First-principles data

1. Pr4Si3S12 (R3c): DFT (r2SCAN) highest phonon frequency 568 cm-1, highest longitudinal phonon frequency at gamma 568 cm-1, mean phonon frequency 238 cm-1, Debye temperature of the mean phonon frequency 456 K, widest phonon gap 95 cm-1, zero point energy 44.2 meV/atom
2. KInTe₂ (#140): r2SCAN+rVV10 highest phonon frequency 192 cm-1, mean phonon frequency 100 cm-1, Debye temperature of the mean phonon frequency 192 K, widest phonon gap 0 cm-1, zero point energy 18.6 meV/atom, isochoric specific heat at 298 K 0.238 J/(g K)
3. NbVO4 (C2): r2SCAN+U (remark: may be too low, without LO-TO splitting) highest phonon frequency 881 cm-1
4. ThIrGa (#189): DFT (r2SCAN) highest phonon frequency 200 cm-1, mean phonon frequency 112 cm-1, Debye temperature of the mean phonon frequency 215 K, widest phonon gap 7 cm-1, zero point energy 20.8 meV/atom, isochoric specific heat at 298 K 0.147 J/(g K)
5. Ag₂SnSeS₂ (#36): r2SCAN+rVV10 highest phonon frequency 381 cm-1, highest longitudinal phonon frequency at gamma 381 cm-1, mean phonon frequency 149 cm-1, Debye temperature of the mean phonon frequency 287 K, widest phonon gap 91 cm-1, zero point energy 27.8 meV/atom
6. Ni2In-type MnPtGa: DFT (r2SCAN) highest phonon frequency 264 cm-1, mean phonon frequency 143 cm-1, Debye temperature of the mean phonon frequency 275 K, widest phonon gap 14 cm-1, zero point energy 26.7 meV/atom, isochoric specific heat at 298 K 0.223 J/(g K)
7. Sc11Ru4 (Fm-3m): DFT (r2SCAN) highest phonon frequency 289 cm-1, mean phonon frequency 167 cm-1, Debye temperature of the mean phonon frequency 320 K, widest phonon gap 0 cm-1, zero point energy 31.1 meV/atom, isochoric specific heat at 298 K 0.391 J/(g K)
8. 3R-ZrCl₂: r2SCAN+rVV10 highest phonon frequency 357 cm-1, highest longitudinal phonon frequency at gamma 351 cm-1, mean phonon frequency 217 cm-1, Debye temperature of the mean phonon frequency 417 K, widest phonon gap 16 cm-1, zero point energy 40.4 meV/atom
9. κ-Ga₂O₃: DFT (r2SCAN) highest phonon frequency 778 cm-1, highest longitudinal phonon frequency at gamma 778 cm-1, mean phonon frequency 387 cm-1, Debye temperature of the mean phonon frequency 743 K, widest phonon gap 0 cm-1, zero point energy 72.0 meV/atom; vs measured: Ga2O3 (C2/m): Debye temperature = 738 K
10. CdPt₃O₆ (#65): DFT (r2SCAN) highest phonon frequency 727 cm-1, highest longitudinal phonon frequency at gamma 695 cm-1, mean phonon frequency 383 cm-1, Debye temperature of the mean phonon frequency 735 K, widest phonon gap 22 cm-1, zero point energy 71.2 meV/atom
11. C10H14B2Cl4MnN2O4 (P-1): r2SCAN+rVV10 highest phonon frequency 3462 cm-1, mean phonon frequency 1031 cm-1, Debye temperature of the mean phonon frequency 1978 K, widest phonon gap 1514 cm-1, zero point energy 191.8 meV/atom, isochoric specific heat at 298 K 0.902 J/(g K)
12. LaCu3Ru4O12 (Im-3): DFT (r2SCAN) (remark: may be too low, without LO-TO splitting) highest phonon frequency 587 cm-1
13. Sr₆MgRu₂O₁₂ (#12): DFT (r2SCAN) highest phonon frequency 807 cm-1, mean phonon frequency 303 cm-1, Debye temperature of the mean phonon frequency 581 K, widest phonon gap 0 cm-1, zero point energy 56.4 meV/atom, isochoric specific heat at 298 K 0.453 J/(g K)
14. LaAuO₂ (#71): DFT (r2SCAN) highest phonon frequency 670 cm-1, highest longitudinal phonon frequency at gamma 670 cm-1, mean phonon frequency 253 cm-1, Debye temperature of the mean phonon frequency 486 K, widest phonon gap 64 cm-1, zero point energy 47.1 meV/atom
15. Ti₄C₃N (#166): DFT (r2SCAN) highest phonon frequency 744 cm-1, mean phonon frequency 438 cm-1, Debye temperature of the mean phonon frequency 841 K, widest phonon gap 0 cm-1, zero point energy 81.5 meV/atom, isochoric specific heat at 298 K 0.570 J/(g K)
16. YMgCu4 (F-43m): DFT (r2SCAN) highest phonon frequency 256 cm-1, mean phonon frequency 159 cm-1, Debye temperature of the mean phonon frequency 306 K, widest phonon gap 0 cm-1, zero point energy 29.6 meV/atom, isochoric specific heat at 298 K 0.386 J/(g K)
17. CsMo3Se3 (P63/m): r2SCAN+rVV10 (remark: may be too low, without LO-TO splitting) highest phonon frequency 317 cm-1
18. lithiotantite (LiTa₃O₈): DFT (r2SCAN) highest phonon frequency 928 cm-1, highest longitudinal phonon frequency at gamma 927 cm-1, mean phonon frequency 378 cm-1, Debye temperature of the mean phonon frequency 726 K, widest phonon gap 98 cm-1, zero point energy 70.4 meV/atom
19. monoclinic perovskite BiMnO₃ (#15): r2SCAN+U highest phonon frequency 606 cm-1, highest longitudinal phonon frequency at gamma 606 cm-1, mean phonon frequency 299 cm-1, Debye temperature of the mean phonon frequency 573 K, widest phonon gap 0 cm-1, zero point energy 55.6 meV/atom
20. La2GaSbO7 (Imma): DFT (r2SCAN) highest phonon frequency 717 cm-1, mean phonon frequency 328 cm-1, Debye temperature of the mean phonon frequency 630 K, widest phonon gap 0 cm-1, zero point energy 61.1 meV/atom, isochoric specific heat at 298 K 0.374 J/(g K)
21. Ti₂AlN (#160): DFT (r2SCAN) highest phonon frequency 623 cm-1, mean phonon frequency 344 cm-1, Debye temperature of the mean phonon frequency 660 K, widest phonon gap 136 cm-1, zero point energy 63.9 meV/atom, isochoric specific heat at 298 K 0.574 J/(g K); vs measured: Ti2AlN (211 MAX phase, P63/mmc): Debye temperature = 740 K (from elastic constants)
22. SrMn₂As₂ (#139): DFT (r2SCAN) highest phonon frequency 254 cm-1, highest longitudinal phonon frequency at gamma 249 cm-1, mean phonon frequency 147 cm-1, Debye temperature of the mean phonon frequency 282 K, widest phonon gap 0 cm-1, zero point energy 27.3 meV/atom; vs measured: SrMn2As2 (trigonal CaAl2Si2-type, P-3m1): Debye temperature = 303 K (single crystal, calorimetric, heat capacity)
23. BaCa3Te4 (P63/mmc): r2SCAN+rVV10 highest phonon frequency 219 cm-1, mean phonon frequency 115 cm-1, Debye temperature of the mean phonon frequency 220 K, widest phonon gap 0 cm-1, zero point energy 21.3 meV/atom, isochoric specific heat at 298 K 0.252 J/(g K)
24. MgMnTeO₆ (#163): r2SCAN+U highest phonon frequency 733 cm-1, mean phonon frequency 426 cm-1, Debye temperature of the mean phonon frequency 817 K, widest phonon gap 54 cm-1, zero point energy 79.2 meV/atom, isochoric specific heat at 298 K 0.519 J/(g K)
25. brownmillerite Sr₂Fe₂O₅ (#46): r2SCAN+U highest phonon frequency 704 cm-1, highest longitudinal phonon frequency at gamma 698 cm-1, mean phonon frequency 303 cm-1, Debye temperature of the mean phonon frequency 580 K, widest phonon gap 0 cm-1, zero point energy 56.3 meV/atom
26. Mg₃Cr₂Si₃O₁₂ (#230): r2SCAN+U highest phonon frequency 1045 cm-1, mean phonon frequency 460 cm-1, Debye temperature of the mean phonon frequency 882 K, widest phonon gap 154 cm-1, zero point energy 85.5 meV/atom, isochoric specific heat at 298 K 0.741 J/(g K)
27. Sc₅Ge₃ (#193): DFT (r2SCAN) highest phonon frequency 310 cm-1, mean phonon frequency 183 cm-1, Debye temperature of the mean phonon frequency 351 K, widest phonon gap 0 cm-1, zero point energy 34.0 meV/atom, isochoric specific heat at 298 K 0.420 J/(g K)
28. HfZrO4 (I41/a): DFT (r2SCAN) highest phonon frequency 735 cm-1, highest longitudinal phonon frequency at gamma 735 cm-1, mean phonon frequency 363 cm-1, Debye temperature of the mean phonon frequency 696 K, widest phonon gap 0 cm-1, zero point energy 67.5 meV/atom
29. SrTe₂F₁₀ (#15): r2SCAN+rVV10 highest phonon frequency 634 cm-1, highest longitudinal phonon frequency at gamma 634 cm-1, mean phonon frequency 263 cm-1, Debye temperature of the mean phonon frequency 504 K, widest phonon gap 33 cm-1, zero point energy 48.9 meV/atom
30. CuGaTeSe (#24): r2SCAN+rVV10 highest phonon frequency 241 cm-1, highest longitudinal phonon frequency at gamma 240 cm-1, mean phonon frequency 144 cm-1, Debye temperature of the mean phonon frequency 276 K, widest phonon gap 18 cm-1, zero point energy 26.7 meV/atom
31. ZnNiMnF6 (P-31c): r2SCAN+U highest phonon frequency 494 cm-1, highest longitudinal phonon frequency at gamma 493 cm-1, mean phonon frequency 264 cm-1, Debye temperature of the mean phonon frequency 506 K, widest phonon gap 14 cm-1, zero point energy 49.1 meV/atom
32. Sr₂InHfO₆ (#14): DFT (r2SCAN) (remark: may be too low, without LO-TO splitting) highest phonon frequency 731 cm-1